HSE06 hybrid DFT predicts that K2Al2SeS3 (P1) has a median energy of optical transitions of 8.230 eV and an energy of mixing ΔE_mix (reference states: KAlS2 and KAlSe2, both in space group C2/c) of 1.422 meV per atom.
r2SCAN+rVV10 shifted to the HSE06 gap gives CsNa2LaCl6 (R3) an energy at which direct absorption first reaches 1 per micrometre of 6.62 eV, a calculated blueshift of the absorption onset from the bandgap of 0.05 eV, an energy at which direct absorption first reaches 10 per micrometre of 6.72 eV, a direct absorption coefficient at 589 nm of 0.00 per μm and an ideal solar cell efficiency η (thickness L = 0.5 μm, direct absorption) of 0.0 %.
r2SCAN with spin–orbit coupling predicts that LaPdAs (P63/mmc) (remark: The undoped crystal's own electrons and holes change the coefficient by 10 μV/K or more up to 10²⁰ per cm³ at 300 K, up to 10²⁰ at 600 K and up to 10²⁰ at 900 K, and the second set's often at heavier doping and lower temperature too. Those values, of which some even have their sign reversed, hang on the overlap, and on giving electrons and holes the same relaxation time. r2SCAN can close a real gap. HSE06 gives these bands no gap) has an undoped conductivity σ divided by scattering time τ at 300 K of 25 ×10¹⁸ per Ω m s, an undoped conductivity σ divided by scattering time τ at 600 K of 29 ×10¹⁸ per Ω m s and an undoped conductivity σ divided by scattering time τ at 900 K of 37 ×10¹⁸ per Ω m s.
r2SCAN meta-GGA gives the (1 0 0) surface of YbNi4Au (F-43m) (terminated by half a layer of Au over 2 Ni) a mean of the two principal surface stresses (tension positive) of 1.0 N/m.
DFT (PBEsol) predicts that MgCdZn2Te4 (Amm2) (remark: without LO-TO splitting) has a highest optical phonon frequency at Γ of 264 cm-1.
r2SCAN+SOC gives a neutral In-on-Ca antisite in SrCaPd4In2 (P-6m2) (32-atom cell, from the pure elements) (remark: doubtful: it includes the strain energy of another functional's geometry) a defect formation energy of 1.07 eV.
r2SCAN+U+rVV10 gives AlTiS3 (C2/m) an average volume per atom of 18.6 Å^3/atom.
r2SCAN+U with independent particles and r2SCAN+U's gap predicts that Gd3CuO6 (P-1) has a polarization anisotropy of the absorption onset of 0.11 eV, an IPA optical dielectric constant of 6.18, an absorption coefficient at 589 nm of 18.77 per μm and a photovoltaic efficiency limit for an absorber thickness of 50 nm of 12.7 %.
r2SCAN meta-GGA gives Y3Au2Si4 (C2/m) a shear modulus of elasticity of 63.3 GPa, a tensile modulus of 159 GPa, a Poisson ratio (ν) of 0.25, a crystallographic density Dx of 7.07 g/cm³, a bulk modulus B of 103 GPa and an A^U of 0.25.
r2SCAN meta-GGA predicts that Mg2AuIn8 (P4/mmm) has a density of states at the Fermi level of 0.41 per eV per atom.
PBE0 gives Ba8RuTa15O48 (P312) a crystallographic density Dx of 6.91 g/cm³ and a signed distance to the hull of all other phases (positive above) of 3 meV per atom.
r2SCAN+rVV10 predicts that Tl5PaS5 (C2/m) has an occupation n_3p per S atom of 4.5 and a barycentre of the filled part of the S 3p band referenced to the valence band edge Ev of -1.95 eV.
r2SCAN meta-GGA predicts that La2Pt4CuSn3 (P-4m2) has a calculated band gap including spin-orbit coupling of 0.00 eV.
HSE06 hybrid DFT predicts that Be2PdS3 (P-4m2) has a calculated smallest direct gap of 2.73 eV and a crystallographic density Dx of 3.88 g/cm³.
r2SCAN meta-GGA predicts that MgZr2S4 (P2/m) has an absorptive part of the interband relative permittivity at 3 eV of 4.3 and an absorptive part of the interband relative permittivity at 5 eV of 5.9.
r2SCAN meta-GGA gives Y5TiN6 (C2/m) a spectral width of the hyperbolic regime of 0.00 eV and an average interband contribution to Im(ε) in the 800–2500 nm range of 2.2.
r2SCAN meta-GGA gives RbMn(CN)3 (P21/c) a 11 component of the elastic stiffness tensor in Voigt notation of 38.0 GPa, a 12 component of the elastic stiffness tensor in Voigt notation of 28.4 GPa, a 13 component of the elastic stiffness tensor in Voigt notation of 11.5 GPa, a 22 component of the elastic stiffness tensor in Voigt notation of 44.7 GPa, a 23 component of the elastic stiffness tensor in Voigt notation of 11.4 GPa and a 33 component of the elastic stiffness tensor in Voigt notation of 61.3 GPa.
r2SCAN meta-GGA predicts that V5Cr4Mn (P4/mmm) has an average manganese spin moment with its induced spin polarisation included of 2.1 μB.
DFT (PBEsol) predicts that CaPt3B (P-6m2) has a wavenumber of the lowest-lying optical phonon at the Brillouin zone centre (negative if imaginary) of 90.29 cm-1, a phonon contribution to the basal-plane electrical resistivity at 300 K of 7.873 μΩ cm, a ρph(300 K) along c of 8.216 μΩ cm, an electron-phonon coupling constant λ of 0.112 and an electron mean free path at 300 K of 35.52 nm.
r2SCAN meta-GGA predicts that Cm3CoAl3Ge2 (P-62m) has an average interband contribution to Im(ε) in the 800–2500 nm range of 17.
PET-MAD-S 1.6 (machine-learned potential) gives LaAgSeSO8 (P3m1) (+1.2% isotropic strain within the (0001) plane) an E(ε) − E(0) of 1.380 meV per atom and an average of the two in-plane principal stresses (tension taken as positive) of 1.133 GPa.
r2SCAN with HSE06 band edges predicts that Sr vacancy in BaSr2O3 (P-3m1) (remark: further charges may be stable) has an emission FWHM at 300 K for electron capture in charge state -1 of 0.56 eV.
r2SCAN meta-GGA gives NaFeAlH6 (F-43m) an E_f of -0.08 eV atom⁻¹.
DD-RSH-CAM predicts that Ge_W in tungstenite (tungsten disulphide) (P63/mmc) (remark: further charges may be stable) has a (0/−) defect level above the top of the valence band of 0.36 eV, a (0/−) defect level below the bottom of the conduction band of 1.26 eV, a (−/2−) defect level above the top of the valence band of 1.01 eV and a (−/2−) defect level below the bottom of the conduction band of 0.61 eV.
r2SCAN meta-GGA predicts that Ba2MgIn6 (P-3m1) has an absorptive part of the interband relative permittivity at 3 eV of 13 and an absorptive part of the interband relative permittivity at 5 eV of 3.3.
r2SCAN meta-GGA gives MgZn2Be3S6 (Pc) a magnetic moment of 0.00 μ_B/atom.
HSE06 hybrid DFT predicts that Ca3Ga3Si2TaO14 (P321) has a calculated direct gap Eg,dir of 5.985 eV.
r2SCAN+rVV10 shifted to the HSE06 gap gives Mg2TeSe (Cm) a nb(589 nm) of 2.31, a n (λ = 589 nm, E at 31° to a) of 2.31 and a n at 589 nm along the indicatrix axis 41° from the crystallographic c axis of 2.32.
r2SCAN with spin–orbit coupling predicts that n-type carriers in RbSb2Se4 (P-1) (remark: The undoped crystal's own electrons and holes change the coefficient by 10 μV/K or more up to 10¹⁸ per cm³ at 900 K, and the second set's often at heavier doping and lower temperature too. Those values hang on the gap, and on giving electrons and holes the same relaxation time. r2SCAN usually makes a gap too narrow. HSE06 gives these bands a gap of 1.56 eV) has a thermopower at 600 K for a doping level of 1e+18 cm⁻³ of -641 uV/K, a thermopower at 600 K for a doping level of 1e+19 cm⁻³ of -443 uV/K, a thermopower at 600 K for a doping level of 1e+20 cm⁻³ of -250 uV/K and a thermopower at 600 K for a doping level of 1e+21 cm⁻³ of -94 uV/K.
r2SCAN meta-GGA gives the (010) surface of YAsP4 (P21/m) (ending in half a plane of YAs over P) a surface formation energy of 0.92 J m-2.
a hybrid's calculation of manganese's light (HSE06 ΔSCF on r2SCAN+U's structure, scaled to measurement) predicts that KMgHfF7 (Cmcm) has a photon energy of Mn(II) emission of 2.25 eV.
r2SCAN+rVV10 and r2SCAN predicts that TeSe3O (P1) (remark: signs depend on the cell's orientation) has a piezoelectric coefficient d21 of -36.2 pC/N, a piezoelectric coefficient d22 of 31.7 pC/N, a piezoelectric coefficient d23 of 30.1 pC/N, a piezoelectric coefficient d24 of 42.1 pC/N, a piezoelectric coefficient d25 of -13.7 pC/N and a piezoelectric coefficient d26 of 40.5 pC/N.